Simulation summary

DFT-r2SCAN gives cubic IrSn2 (space group Fm-3m, cubic) (NSP calculation) a mean atomic volume of 21.5 Å³/atom. As measured, IrSn2 (Fm-3m) has a volume of 21.22 Å³/atom (diffraction).
mBJ predicts that beta-SrCN2 (space group R-3m) (+1.6% biaxial strain in the (0001) plane) has a hole eff. mass (directional harmonic avg.) of 1.075 m_e.
DFT-r2SCAN predicts that CsSeH (space group I4/m) has a ρ of 4.07 g cm⁻³, an energy relative to competing phases of -103 meV/atom and an E_coh per atom of 2.72 eV per atom.
r2SCAN linear response predicts that tetragonal LiFeO2 (space group I-42d, tetragonal) (transition: Néel) has a paramagnetic Curie temperature θ_p from linear-response theory of -1358 K, an energy width of the spin-wave dispersion from a linear-response (LR) calculation of 162 meV and a magnon velocity v_m calculated by the linear-response method of 54.3 km s⁻¹.
DFT-r2SCAN predicts that CaBe2F6 (space group P2) has a ρ of 2.84 g cm⁻³, an energy relative to competing phases of 70 meV/atom and an E_coh per atom of 5.36 eV per atom.
DFT-r2SCAN predicts that orthorhombic Tm3Pt (space group Pnma, orthorhombic) has a ΔE_f of -0.82 eV per atom.
PET-OMat-S (machine-learned potential) gives tetragonal Mo2RhAl5 (space group P4/mmm, tetragonal) a frequency of the lowest Γ-point optical mode (negative values denote imaginary frequencies) of 86.98 cm⁻¹.
DFT-PBEsol gives triclinic NaSi3BO8 (space group P-1, triclinic) a ΔE_f of -2.71 eV per atom.
PBEsol+D3 gives B1 InP a D(E) averaged from about 0.2 eV below to about 0.2 eV above E_F of 0.507 states/eV per atom and an average Fermi velocity of 7.666 10⁵ m/s.
PBEsol with the coupling to phonons predicts that trigonal Ba2SrSi6 (space group P-3m1, trigonal) has a Sommerfeld coefficient of 9.00 mJ/(mol K²).
rev-vdW-DF2 gives trigonal Mg2Al2Se4S (space group P-3m1, trigonal) a ρ of 3.66 g cm⁻³ and an energy relative to competing phases of 32 meV/atom.
r2SCAN+rVV10 predicts that monoclinic Li2SnGeS4 (space group Cm, monoclinic) has a net magnetization of 0.00 μB/atom.
DFT-r2SCAN predicts that orthorhombic CsK3AuBi (space group Cmcm, orthorhombic) has a net magnetization of 0.00 μB/atom.
DFT-PBEsol gives tetragonal Sc2Fe (space group I4/mcm, tetragonal) a ΔE_f of -0.09 eV per atom.
DFT-r2SCAN predicts that rhombohedral MgIn2TeSe3 (space group R3m, rhombohedral) has a mean atomic volume of 29.4 Å³/atom.
r2SCAN+U predicts that triclinic FePO4 (space group P1, triclinic) has a ρ of 2.27 g cm⁻³. In experiments on FePO4 (phase not stated), the density is 3.04 g/cm³.
r2SCAN+rVV10 predicts that klockmannite CuSe (space group P63/mmc) has a lowest plasma energy ħω_p over all polarisations of 1.50 eV, a fraction of incident solar radiation absorbed by a flat surface of 59 %, a localized surface plasmon resonance quality factor −ε_1/ε_2 at 633 nm of 0.00 and a R(633 nm) of 27 %.
PET-OMAD-S (machine-learned potential) gives alpha-quartz-type BeF2 (remark: without LO-TO splitting) a highest-frequency Γ mode without LO–TO splitting of 858 cm⁻¹.
DFT-r2SCAN predicts that SnTa2MoS6 (space group P6322) has a ΔE_f of -1.06 eV per atom.
HSEsol gives Ba2H3I (space group P-3m1) a theoretical energy gap of 2.91 eV.
r2SCAN+rVV10 predicts that the (110) surface of half-Heusler ZrPdPb (space group F-43m) has a γ_surf of 1.83 J/m^2.
vdW-DF-C09 predicts that tetragonal Ba2ZrPbO6 (space group P4/mmm, tetragonal) (ε_biax = -1% in the (110) plane) (remark: doubtful) has a hole eff. mass (directional harmonic avg.) of 1.162 m_e.
DFT-r2SCAN predicts that cubic YbScIr4 (space group F-43m, cubic) has a mean atomic volume of 17.1 Å³/atom.
DFT-r2SCAN predicts that monoclinic SrP3 (space group C2/m, monoclinic) has a largest principal effective mass of holes of 10.89 m_e, a separation ΔE between the top valence band and the next lower band at the hole band edge of 0.63 eV, a minimum interband spacing to the next-higher band over near-edge electron states of 0.44 eV and a closest approach in energy of the top valence band to the next lower band around the VBM of 0.56 eV.
PET-OMAD-S (machine-learned potential) predicts that D019 Ti3Al (external pressure of 3 GPa) has a mean atomic volume of 15.7 Å³/atom. In the lab, Ti3Al (P63/mmc) at ambient pressure shows a volume of 16.72 Å³/atom (300 K, diffraction).
DFT-PBEsol gives cubic ZnTe (space group F-43m, cubic) a hole eff. mass (directional harmonic avg.) of 0.182 m_e. Measurements on ZnTe (F-43m) find a hole mass of 0.6 m_e (zincblende).
DFT-r2SCAN gives GeSi3 (space group P3m1) (-1% uniaxial strain along [0001]) an electron effective mass m* of 0.28 m_e.
DFT-PBEsol predicts that wurtzite CdS has a ρ of 4.832 g cm⁻³, a mean nearest-neighbour (NN) spacing of 2.525 Å, a cell parameter a of 4.130 Å, a unit-cell edge length c of 6.722 Å and an avg. NN distance at the Cd site (4 neighbors) of 2.526 Å. Measurements on it find a density of 4.82 g/cm³ (hexagonal, 298 K) and a = 4.135, c = 6.749 Å (wurtzite, from (10-10) surface unit mesh, LEED intensity analysis).
r2SCAN+rVV10 predicts that rhombohedral YSc(OH)6 (space group R-3, rhombohedral) has a ρ of 2.99 g cm⁻³, an energy relative to competing phases of 20 meV/atom and an E_coh per atom of 4.94 eV per atom.
HSE06@PBE gives zinc blende ZnS (space group F-43m, cubic) ((001) biaxial strain, ε_∥ = +3%, ε_⊥ = 0) a theoretical energy gap of 3.02 eV. When unstrained ZnS (sphalerite, F-43m) is measured, the band gap is 3.6 eV (at Γ).
r2SCAN+rVV10 predicts that a freestanding sheet of beta-CdH2O2 (1 layer thick) has a cleavage energy E_cl of 0.60 J/m^2.
HSE06@PBE gives tetragonal Sr2ZnN2 (space group I4/mmm, tetragonal) (external pressure of 5 GPa) a theoretical direct gap E_g,dir of 1.824 eV.